Computed values

r²SCAN+rVV10 gives C9H10Cl2CuN2 (P-1) a Vzz at the Cu nucleus of -11.2 ×10²¹ V/m², a quadrupole asymmetry parameter for copper of 0.11, a magnitude of the Cu quadrupole coupling constant of 59.6 MHz and a position of the highest-frequency peak in the copper NQR spectrum of 29.9 MHz.
r²SCAN+rVV10 predicts that C2H10Br2N4OS2 (P2/c) has a pressure derivative of the band gap of -28.8 meV/GPa, a theoretical band gap volume deformation potential of 0.39 eV, a theoretical direct band gap deformation potential ∂Eg,dir/∂ln V of 0.14 eV and a K of 13.7 GPa.
r²SCAN+rVV10 predicts that Ba6Te3Se2S (C2/m) has a 44 component of the elastic stiffness tensor in Voigt notation of 36.2 GPa, a 55 component of the elastic stiffness tensor in Voigt notation of 17.6 GPa, a 66 component of the elastic stiffness tensor in Voigt notation of 15.6 GPa, a 15 component of the elastic stiffness tensor in Voigt notation of 9.7 GPa, a 25 component of the elastic stiffness tensor in Voigt notation of -5.1 GPa and a 35 component of the elastic stiffness tensor in Voigt notation of -4.5 GPa.
HSE06 gives Sr4Te3 (R-3m) ([11-20] axis strained uniaxially by -1%) a theoretical VBM–CBM gap of 0.00 eV.
PBEsol predicts that the (010) facet of Zr6C5O (C2/m) (slab thickness = 14.8 Å) has a theoretical VBM–CBM gap of 0.00 eV.
r²SCAN+rVV10 predicts that Cs3BrCl2 (P-3m1) has a me* (DOS) of 0.40 mₑ, an effective density of states for electrons at T = 300 K of 6.4e+18 cm⁻³, an energy separation between the two lowest conduction bands of 1.26 eV, a mh* of 16 mₑ, a hole DOS mass mdh of 19 mₑ and an effective density of states at the valence band edge at 300 K of 2.1e+21 cm⁻³.
PBEsol on HSE06 bands with spin–orbit coupling predicts that AlSiP (R3m) (+2.25% biaxial strain in the (11-20) plane) has an orientation-averaged electron mobility at 300 K of 340.3 cm² V⁻¹ s⁻¹, a directionally averaged electron mobility in the plane of the applied strain at T = 300 K of 395.0 cm² V⁻¹ s⁻¹, an electron mobility perpendicular to the strained plane at 300 K of 230.9 cm² V⁻¹ s⁻¹, a direction-averaged hole drift mobility at 300 K of 352.9 cm² V⁻¹ s⁻¹, an in-plane averaged hole mobility μh (strained plane, T = 300 K) of 120.0 cm² V⁻¹ s⁻¹ and a hole mobility perpendicular to the strained plane at 300 K of 818.7 cm² V⁻¹ s⁻¹.
PBEsol gives the (110) facet of Rh8Cu (I4/mmm) (slab thickness = 5.6 Å) a work function of 5.12 eV.
HSE06+D3 predicts that L12 ErPt3 has a formation enthalpy of -1.23 eV atom⁻¹. As measured, it has a formation enthalpy of -370 kJ/mol (by direct synthesis calorimetry).
r²SCAN+rVV10 gives Tl4SiS4 (Cc) (remark: without LO-TO splitting) a highest Γ-point phonon frequency of 509 cm^-1.
HSE06 predicts that monoclinic strontium aluminosilicate (C2/c) has a high-frequency dielectric constant of 2.45, a refractive index of 1.56, a Δn of 0.011, a below-gap reflectance of 0.048 and a high-frequency polarizability α∞ of 13.7 Å³ per formula unit. As measured, it has a refractive index of 1.5871 (at 589 nm, greatest principal value, immersion).
r2SCAN predicts that La2Pt4InSn (P-3m1) has a magnitude of the In quadrupole coupling constant of 304 MHz, a position of the highest-frequency peak in the indium NQR spectrum of 50.7 MHz, a Vzz at the Sn nucleus of 10.6 ×10²¹ V/m² and a quadrupole asymmetry parameter for tin of 0.00.